Calculated properties

ZnIn2Se2S2 (P1) | r²SCAN+rVV10 (remark: without LO-TO splitting) | highest-frequency Γ mode without LO–TO splitting: 318 1/cm
cubic MgTiRhIn (F-43m, #216) | r²SCAN (remark: without LO-TO splitting) | highest-frequency Γ mode without LO–TO splitting: 313 1/cm
orthorhombic BaCO3 (Imm2, #44) | GGA-PBEsol (remark: without LO-TO splitting) | highest-frequency Γ mode without LO–TO splitting: 1423 1/cm; vs experimental value: BaCO3 (Pnma): highest zone-centre phonon 1520 cm⁻¹ (unpolarised Raman)
tetragonal Ni2CuSn (I4/mmm, #139), -2% biaxial strain in the (001) plane | GGA-PBEsol (remark: without LO-TO splitting) | highest-frequency Γ mode without LO–TO splitting: 250 1/cm
cubic Fe12CoGe3 (Pm-3m, #221) | r²SCAN (remark: without LO-TO splitting) | highest-frequency Γ mode without LO–TO splitting: 303 1/cm
hexagonal close-packed Ir | GFN1-xTB (tight binding) (remark: without LO-TO splitting) | highest-frequency Γ mode without LO–TO splitting: 104 1/cm
monoclinic PrRuSi2 (P2_1/m, #11) | r²SCAN (remark: without LO-TO splitting) | highest-frequency Γ mode without LO–TO splitting: 420 1/cm
SrSbAs (P3m1) | GGA-PBEsol (remark: without LO-TO splitting) | highest-frequency Γ mode without LO–TO splitting: 118 1/cm
WTiSiGe3 (Cm) | PET-OMAD-S (machine-learned potential) (remark: without LO-TO splitting) | highest-frequency Γ mode without LO–TO splitting: 307 1/cm
monoclinic ScMo2O7F (P2/c, #13) | r²SCAN (remark: without LO-TO splitting) | highest-frequency Γ mode without LO–TO splitting: 937 1/cm
monoclinic Br2ICl (C2/m, #12), -1.5% biaxial strain in the (001) plane | r²SCAN+D3(BJ) (remark: without LO-TO splitting) | highest-frequency Γ mode without LO–TO splitting: 261 1/cm
monoclinic CaBiCoO5 (P2_1/c, #14) | r²SCAN+U (remark: without LO-TO splitting) | highest-frequency Γ mode without LO–TO splitting: 669 1/cm
Cd2STe (Pmn21), at 1.5 GPa | LDA (remark: without LO-TO splitting) | highest-frequency Γ mode without LO–TO splitting: 290 1/cm
trigonal TiVI6 (P-31m, #162) | r²SCAN+D3(BJ) (remark: not the ground state; without LO-TO splitting) | highest-frequency Γ mode without LO–TO splitting: 229 1/cm
trigonal LaScNi2Sn2 (P-3m1, #164) | GGA-PBEsol (remark: without LO-TO splitting) | highest-frequency Γ mode without LO–TO splitting: 230 1/cm
TaSSe, two-dimensional structure, +3% uniaxial strain along a shortest lattice vector | PET-OMat-S (machine-learned potential) (remark: without LO-TO splitting) | highest-frequency Γ mode without LO–TO splitting: 353 1/cm
HoCrTeO6 (P-31c) | r²SCAN+U (remark: without LO-TO splitting) | highest-frequency Γ mode without LO–TO splitting: 747 1/cm
CsLaNb2O7 (P4/mmm) | r²SCAN (remark: without LO-TO splitting) | highest-frequency Γ mode without LO–TO splitting: 931 1/cm; vs experimental value: highest zone-centre phonon 930 cm⁻¹ (powder, Raman)
hexagonal CaRh3SnGe (P-6m2, #187) | rev-vdW-DF2 (remark: without LO-TO splitting) | highest-frequency Γ mode without LO–TO splitting: 257 1/cm
rhombohedral Cd3HgS2Se2 (R-3m, #166) | MACE-MPA-0 (machine-learned potential) (remark: without LO-TO splitting) | highest-frequency Γ mode without LO–TO splitting: 237 1/cm
MnCo2 (Fd-3m) | r²SCAN (remark: without LO-TO splitting) | highest-frequency Γ mode without LO–TO splitting: 411 1/cm
monoclinic Cu2HfTe2Se (C2/m, #12) | r²SCAN (remark: without LO-TO splitting) | highest-frequency Γ mode without LO–TO splitting: 219 1/cm
orthorhombic TeOF2 (Pca2_1, #29) | HSE06+D3(BJ) (remark: without LO-TO splitting) | highest-frequency Γ mode without LO–TO splitting: 783 1/cm
C15 LaNi2 (Fd-3m) | GGA-PBEsol (remark: without LO-TO splitting) | highest-frequency Γ mode without LO–TO splitting: 233 1/cm